Calculated properties

compound & symmetry & system & theory & remark & result & lab value \\
\hline
FrAu2CuSe2 & C2/m & +2% uniaxial strain along [010] & GGA-PBEsol & doubtful & mean electronic relative permittivity 6.406; long-wavelength refractive index (mean over directions) 2.531 & - \\
Sr2AsH & P21/c, monoclinic & - & r2SCAN+rVV10 & - & bulk modulus 38 GPa & - \\
Sc3SBr4Cl3 & P3m1, trigonal & - & r2SCAN+rVV10 & - & nearest neighbours (Sc–S) 2.47 Å; nearest neighbours (Sc–Cl) 2.50 Å; nearest neighbours (Sc–Br) 2.65 Å & - \\
K2PbPaS4 & P2/m & - & r2SCAN+rVV10 shifted to the HSE06 gap & - & refractive index at 589 nm (nearly perpendicular to the ab plane) 2.19; refractive index at 589 nm (along b) 2.36; refractive index at 589 nm (at 4° from a) 2.42 & - \\
KTlUI6 & P-31c, trigonal & - & r2SCAN+U & - & mean Bader charge (K) 0.86 e; mean Bader charge (Tl) 0.63 e; mean Bader charge (U) 2.05 e; mean Bader charge (I) -0.59 e & - \\
LiCu2AsSe4 & I-42m, tetragonal & - & r2SCAN shifted to the HSE06 gap & - & refractive index at 589 nm (across c) 2.38; refractive index at 589 nm (along c) 2.17 & - \\
BaAsSe2 & C2, monoclinic & - & r2SCAN+rVV10 and r2SCAN & - & electron Frohlich coupling 1.51; electron polaron binding 22 meV; electron polaron mass 0.51 m_e; hole Frohlich coupling 2.12; hole polaron binding 32 meV; hole polaron mass 1.1 m_e & - \\
non-crystalline ZrO2-Bi2O3-TeO2 (31.3 mol% TeO2 and 20.5 mol% Bi2O3, balance ZrO2) & - & - & r2SCAN+rVV10 & a learned potential made the glass & mean Born charge (Bi) 4.07 e; mean Born charge (O) -2.43 e; mean Born charge (Te) 3.96 e; mean Born charge (Zr) 5.09 e & - \\
cubic spinel ZnIn2S4 & - & S vacancy (V_{S}) & HSE06 hybrid DFT & further charges may be stable & transition level above valence band (+2/0) 1.92 eV; transition level below conduction band (+2/0) 0.44 eV & - \\
Ag2HgSiTe2Se2 & Fmm2, orthorhombic & - & r2SCAN+rVV10 shifted to the HSE06 gap & - & refractive index at long wavelengths 3.06; electronic permittivity 9.34; refractive index at 589 nm 3.35; birefringence at long wavelengths 0.344; birefringence at 589 nm 0.653; onset of direct absorption at 1 per μm 0.96 eV & - \\
Ba4Sn3O10 & I4/mmm, tetragonal & Ba 3d5/2 photoelectron line & HSE06 hybrid DFT & - & binding energy from the valence band top 772.98 eV & - \\
I41/amd YSi2(001) on Cmcm HfTe5(010) & - & - & r2SCAN+rVV10 & - & work of separation 0.286 J/m²; shortest distance across 3.06 Å; contact potential 0.0399 eV & - \\
alpha-SnSe & - & neutral Sn vacancy (V_{Sn}), Sn-rich & r2SCAN+rVV10 & - & unrelaxed formation energy 2.25 eV; change of net moment 0.0 μB & - \\
HgCd2Se3 & Cc, monoclinic & Ag on the Cd site (Ag_{Cd}) & the study of a defect (r2SCAN+rVV10, along one configuration coordinate) & - & width of the defect's emission band at half its height, at 300 K 0.17 eV & - \\
MnNbO4 & C2/m, monoclinic & - & r2SCAN+U & - & Neel temperature 54 K; mean field temperature 119 K; Curie Weiss temperature 102 K; magnon bandwidth 30 meV; fastest magnon speed 2.3 km/s; slowest magnon speed 0.61 km/s & MnNbO4 (rutile, P42/mnm): Curie-Weiss temperature -60 K (fit 78 to 295 K, magnetic susceptibility) \\
WFe5Al2 & I4/mmm, tetragonal & - & r2SCAN meta-GGA & - & resistivity times mean free path along worst axis 25.0 ×10⁻¹⁶ Ω m² & - \\
K2LiPuBr6 & P21/c, monoclinic & - & r2SCAN+rVV10 & - & distance to the next valence band of its spin 0.00 eV; distance to the valence top of the other spin 1.83 eV & - \\
4H-SiC & P63mc & -0.5% biaxial strain in the (11-20) plane & PBEsol+D3 & - & theoretical band gap 2.08 eV & unstrained SiC (4H, P63mc): band gap 3.23 eV (approximate) \\
Ca4Ni3Cu & Pmm2 & - & r2SCAN meta-GGA & - & colour CIELAB (L*) 76; colour CIELAB (a*) -1; colour CIELAB (b*) -1; colour CIELAB (C*) 2 & - \\
TaNi2Ir & P4/mmm, tetragonal & - & r2SCAN meta-GGA & - & interband ε2 (3 eV) 27; interband ε2 (5 eV) 10 & - \\
Ce6TiSi2S14 & P3, trigonal & - & r2SCAN meta-GGA & - & energy above hull 0.0 meV/atom; cohesive energy 5.42 eV/atom; density 4.40 g/cm³ & - \\
Ba2MnB2O6 & C2/m, monoclinic & spins alternating (001) planes & DD-RSH-CAM & - & largest spin moment on one atom 4.687 μB & - \\
Sr2Ru2GeSi & P4mm, tetragonal & (0 0 1)-oriented surface, outermost layer Sr, subsurface Ge & r2SCAN meta-GGA & - & work function 2.46 eV & - \\
Mg3Zn3SeTe5 & P3m1 & - & PET-MAD-S 1.6 (machine-learned potential) & - & mean lattice thermal conductivity at 300 K 5.518 W/(m K); lattice thermal conductivity across the c axis at 300 K 5.853 W/(m K); lattice thermal conductivity along the c axis at 300 K 4.848 W/(m K); mean lattice thermal conductivity at 300 K with a single isotope of each element 5.680 W/(m K) & - \\
hexagonal GaTe & - & Ga vacancy (V_{Ga}), in the growth that favours it most & r2SCAN+rVV10 with HSE06 band edges & further charges may be stable & formation energy with Fermi level in mid gap 1.17 eV & - \\
Sr2ScAg3Sn4 & P-4m2, tetragonal & - & r2SCAN meta-GGA & - & wavelength (dip in reflectance) 460 nm; reflectance (dip in reflectance) 41 % & - \\
Ni7PdSi8 & P-1, triclinic & at 300 K & r2SCAN meta-GGA & metallic, and in good metals electrons carry most of the heat; the lattice part leaves out scattering by electrons, so may be too high & lattice thermal conductivity (a) 6.6 W/(m K); lattice thermal conductivity (b) 6.7 W/(m K); lattice thermal conductivity (c) 6.2 W/(m K) & - \\
ThTe2 & P-3m1 & - & r2SCAN meta-GGA & - & density 6.38 g/cm³; energy above competing phases 19 meV/atom; cohesive energy 4.89 eV/atom & - \\
C15 LaNi2 & - & - & HSE06 hybrid DFT & - & volume 16.4 Å³/atom & volume 16.29 Å³/atom (diffraction) \\
Sc2Zn3In3 & P-6m2, hexagonal & - & r2SCAN meta-GGA & - & quadrupole coupling size (In) 160 MHz; highest NQR line (In) 26.4 MHz & - \\
Mg30CoCrO32 & P4/mmm, tetragonal & - & r2SCAN+U & - & energy above hull 25 meV/atom; density 3.77 g/cm³ & - \\
AgGa6 & P4/mmm, tetragonal & - & r2SCAN meta-GGA & - & interband ε2 (0.5 eV) 61; interband ε2 (0.75 eV) 62; interband ε2 (1 eV) 75; interband ε2 (1.25 eV) 59; interband ε2 (1.5 eV) 46; interband ε2 (2 eV) 40 & - \\